Reported measurements

When CeCuSi (P63/mmc, 6 atoms per cell, polycrystal, powder X-ray diffraction) is measured, the unit-cell volume is 124 Å³.
When U3Sb4Rh3 (I-43d, 40 atoms per cell) is measured, the unit-cell volume is 858 Å³.